Calculated properties

- calcite-type magnesium carbonate: r2SCAN+U volume 9.3 Å³ per atom [observed: volume = 9.29 Å³/atom (diffraction)]
- CaRhH₇ [No. 8]: r2SCAN volume 9.4 Å³ per atom
- Rb4Nb3VO12 [I4mm]: r2SCAN+rVV10 volume 15.4 Å³ per atom
- Pb(HCO₂)₂ (lead formate) [No. 14]: r2SCAN volume 12.9 Å³ per atom
- O3-NaRhO₂, -1.5% biaxial strain parallel to (0001): PBEsol volume 10.5 Å³ per atom [observed: unstrained NaRhO2 (R-3m): volume = 10.75 Å³/atom (diffraction)]
- GeSiC₂ [No. 115]: PET-MAD-S 1.6 (machine-learned potential) volume 11.1 Å³ per atom
- chalcopyrite magnesium germanium phosphide: PBEsol+D3 volume 21.9 Å³ per atom
- PCl₄ [No. 4]: r2SCAN+rVV10 volume 26.8 Å³ per atom
- NbWS₄ [No. 8], -3% uniaxial strain parallel to [010]: rev-vdW-DF2 volume 18.0 Å³ per atom
- rock-salt ScSb [Fm-3m]: PBEsol volume 24.5 Å³ per atom [observed: volume = 25.14 Å³/atom (diffraction)]
- AlOBr (aluminum oxybromide) [No. 59]: r2SCAN+rVV10 volume 16.4 Å³ per atom
- OsSe₂ (osmium diselenide) [No. 136]: optB88-vdW volume 21.2 Å³ per atom [observed: OsSe2 (Pa-3): volume = 17.52 Å³/atom (diffraction)]
- Mn₆PtInN₂ [No. 225]: r2SCAN volume 13.0 Å³ per atom
- zinc-blende cadmium sulfide [No. 216], +0.75% biaxial strain parallel to (110): PBEsol volume 24.9 Å³ per atom [observed: unstrained CdS (F-43m): volume = 24.81 Å³/atom (diffraction)]
- YAl₃C₃ [No. 160]: r2SCAN+rVV10 volume 12.5 Å³ per atom
- LuZr2B6 [R-3m]: PET-OMAD-S (machine-learned potential) volume 10.2 Å³ per atom